[r2SCAN+rVV10] Cs3Ge2S4 (C2/c): calculated bandgap = 0.0 eV
[HSE06] ordered AlP0.5As0.25Sb0.25 (P3m1), (11-20) facet, 6.0 Å thick film: calculated bandgap = 1.3 eV
[r2SCAN+rVV10] C12H14BrNO2 (P21): calculated bandgap = 3.0 eV
[HSE06] RbNiUS3 (Cmcm): calculated bandgap = 1.8 eV
[HSE06] ordered Mg0.25Cd0.5Zn0.25Te (Pmm2): calculated bandgap = 2.0 eV
[HSE06] Cs3Ce2ScS6 (C2/m): calculated bandgap = 2.7 eV
[HSE06] Ca4SbBr5 (C2/m): calculated bandgap = 2.0 eV
[HISS+SOC] ordered AlP0.4As0.6 (C2), (1 0 0) facet, 4.4 Å thick film: calculated bandgap = 0.7 eV
[HSE06] CaSc2Te4 (Imma): calculated bandgap = 0.9 eV
[HSE06] C4H12F6N2Si (C2/c): calculated bandgap = 9.2 eV
[r2SCAN] wurtzite beryllium telluride (P63mc): calculated bandgap = 2.6 eV; vs experimental value: BeTe (zincblende, F-43m): band gap 2.7 eV
[GW (G0W0@r2SCAN)] tetragonal zircon bismuth vanadate (I41/amd): calculated bandgap = 4.2 eV
[B3LYP] Sm4GaSbS9 (Aea2) (remark: 4f levels left out): calculated bandgap = 3.5 eV; vs experimental value: optical gap 2.23 eV (orthorhombic)
[HSE06] ScHf3N2 (P-3m1): calculated bandgap = 0.0 eV
[r2SCAN] YPd2ZnGa2 (P-3m1): calculated bandgap = 0.0 eV
[HSE06] Ta4SiC2As (P-6m2): calculated bandgap = 0.0 eV
[HSE06+D3] antimony arsenide (R3m): calculated bandgap = 0.0 eV; vs experimental value: band gap 0 eV (metallic, no gap)
[PBEsol] ordered Sc0.6Al0.4N (R-3m), ε_biax = +1% in the (0001) plane: calculated bandgap = 0.4 eV
[HSE06] Ca3FeN3 (P63/m): calculated bandgap = 0.0 eV
[HSE06] HgMnI3 (P-1): calculated bandgap = 2.7 eV
[DD-PBE0] ScBi2SbS6 (P1): calculated bandgap = 2.3 eV
[DD-RSH-CAM] potassium peroxide (P42/mnm): calculated bandgap = 5.8 eV
[r2SCAN] boron (R-3m): calculated bandgap = 0.0 eV; vs experimental value: B (β-B, R-3m): band gap 1.5 eV
[HSE06] BeZn3Te4 (P-43m): calculated bandgap = 2.7 eV